First-principles data

VTcOF$_{5}$ [P2/c]
functional: r2SCAN+U
maximum local magnetic moment: 1.52 μB
μ_0M_s: 0.00 T
E(lowest non-FM order) − E(FM): -144 meV per magnetic atom

gamma-VH$_{2}$ [Fm$\bar{3}$m]
functional: PET-OMat-S (machine-learned potential)
volume per atom: 6.2 Å3/atom
experiment: volume = 6.49 Å³/atom (diffraction)